DFT results

a Pourbaix diagram (r2SCAN, with tabulated energies of ions and oxides) predicts that Cu<sub>3</sub>Nb<sub>2</sub>O<sub>8</sub> [P-1] (pH: 7) has a Pourbaix decomposition energy at pH 7 and 1.23 V of 0.03 eV atom⁻¹, a dissolved plus gaseous atom fraction on an O- and H-free basis (pH = 7, E = 1.23 V) of 0.00 % and a Pilling–Bedworth ratio for the O-containing solids formed at pH 7 and 1.23 V of 1.0.